HSE gives trigonal BaVAsO6 (P312, trigonal) a computed minimum direct energy gap of 2.968 eV and a reciprocal of the direction-averaged inverse hole effective mass of 2.066 mₑ. HSE gives monoclinic BaSr2Tl3S3Cl3 (Cm, monoclinic) a computed minimum direct energy gap of 3.448 eV. GW (G0W0 from r2SCAN) gives rhombohedral B5P3AsSb (R3m, rhombohedral) a computed minimum direct energy gap of 2.324 eV. HSE06+D3(BJ) predicts that triclinic C3S8 (P-1, triclinic) (3 GPa) has a computed minimum direct energy gap of 2.325 eV. GW (G0W0 from r2SCAN) gives monoclinic La2Hf2SiO9 (C2/m, monoclinic) (constrained to the La2Ti2SiO9 lattice) a computed minimum direct energy gap of 6.084 eV. HSE gives monoclinic Sr2P2O7 (C2/m, monoclinic) (strained +1.12% in shear between [001] and [010]) a computed minimum direct energy gap of 7.018 eV. HSE06+D3 predicts that monoclinic C14H10 (P21, monoclinic) (2 GPa) has a computed minimum direct energy gap of 3.485 eV. r2SCANh predicts that tetragonal Ag2CuTaTe4 (P-42m, tetragonal) (3 GPa) has a computed minimum direct energy gap of 2.301 eV. MS1 predicts that monoclinic LuCuSe2 (C2/m, monoclinic) has a computed minimum direct energy gap of 1.457 eV. DFT-LDA predicts that the (010) surface of MgCd2O3 (Cc) (10.4 Å film) has a computed minimum direct energy gap of 1.034 eV. r2SCAN+D3(BJ) predicts that trigonal Cd2Al2Se3Te2 (P-3m1, trigonal) ((0001) in-plane biaxial strain of -3%) has a computed minimum direct energy gap of 1.336 eV. HISS gives Rb2PbCd2S4 (C2/m) a computed minimum direct energy gap of 3.067 eV and a reciprocal of the direction-averaged inverse hole effective mass of 1.078 mₑ. HISS+SOC gives Ca3Ta2O8 (C2/m) a computed minimum direct energy gap of 6.765 eV. rVV10 gives cotunnite-type SnCl2 (Pnma, orthorhombic) a computed minimum direct energy gap of 3.277 eV. Experiment gives SnCl2 (Pnma) a band gap of 3.9 eV. B3PW91 predicts that monoclinic ScSbV2O8 (P2, monoclinic) has a computed minimum direct energy gap of 3.984 eV. HISS gives monoclinic YInGe2O7 (C2, monoclinic) ((001) in-plane biaxial strain of +1%) a computed minimum direct energy gap of 5.699 eV. DD-r2SCANH gives orthorhombic BaZnTe2O7 (Ama2, orthorhombic) (2.5 GPa) a computed minimum direct energy gap of 4.572 eV. OFR2 predicts that triclinic C4H8N2O2Se (P-1, triclinic) (4.5 GPa) has a computed minimum direct energy gap of 2.303 eV. HSE predicts that orthorhombic LaBiIn2O6 (Pmn21, orthorhombic) has a computed minimum direct energy gap of 4.081 eV and a median energy of optical transitions of 7.902 eV. B1WC predicts that monoclinic Cs2Cd2SPo2 (C2/m, monoclinic) (+1% [001] uniaxial strain) has a computed minimum direct energy gap of 1.781 eV. DFT-LDA predicts that rhombohedral BiGaSe3 (R3m, rhombohedral) has a computed minimum direct energy gap of 0.632 eV. HSE predicts that Mg3ZnTi2O8 (R-3m) has a computed minimum direct energy gap of 5.665 eV. GW (G0W0 from r2SCAN) predicts that trigonal ZrSiC2 (P3m1, trigonal) ((0001) in-plane biaxial strain of -2.4%) has a computed minimum direct energy gap of 0.722 eV. HSE predicts that orthorhombic Cu2GeS3 (Cmc21, orthorhombic) has a computed minimum direct energy gap of 1.501 eV and a reciprocal of the direction-averaged inverse hole effective mass of 0.685 mₑ. When Cu2GeS3 (Cc) is measured, the band gap is 1.59 eV (exciton photoluminescence).